{"compound": "Mg2SiO4", "space_group": "I-42d", "method": "r2SCAN", "mean atomic volume [A^3/atom]": 11.1, "expt.": "Mg2SiO4 (Pnma): volume 10.37 Å³/atom (295 K, diffraction)"}
{"compound": "orthorhombic CuAlTe2", "space_group": "#26", "method": "r2SCAN+rVV10", "mean atomic volume [A^3/atom]": 27.0}
{"compound": "Sr2MgSbAs", "space_group": "Cmc21", "method": "r2SCAN", "mean atomic volume [A^3/atom]": 31.6}
{"compound": "rhombohedral Cd4MgS4Se", "space_group": "#160", "system": "+1.6% biaxial strain in the (11-20) plane", "method": "PBEsol+D3", "mean atomic volume [A^3/atom]": 24.5}